Table 7. Ionization energy of some elements
Element	IE (eV)
Rn	10.75
Fe	7.90
Ho	6.02
Re	7.83
Ag	7.58
Bk	6.20